Formula	Space group	Method	Volume [Å³/atom]	expt.
La$_{2}$CuAgPt$_{4}$Zn$_{4}$	P2/m, No. 10	SevenNet-0 (machine-learned potential)	18	-
BeHgZnSe3	Imm2	PBEsol	22	-
Ca$_{4}$GdO(BO$_{3}$)$_{3}$ (calcium gadolinium oxoborate)	Cm, No. 8	optB88-vdW	13	volume = 12.49 Å³/atom (diffraction)
Cs6AlSb3	P63/mmc	r²SCANh	46	Cs6AlSb3 (P21/m): volume = 44.02 Å³/atom (diffraction)
LaRh$_{3}$Be$_{2}$	P6/mmm, No. 191	r²SCAN	15	-
Ti$_{2}$TaCu$_{6}$	P6/mmm, No. 191	mBEEF	13	-
Zr4RuRh3	Amm2	PBEsol	17	-
LaPtGa3	I4mm	r²SCAN+SOC	20	-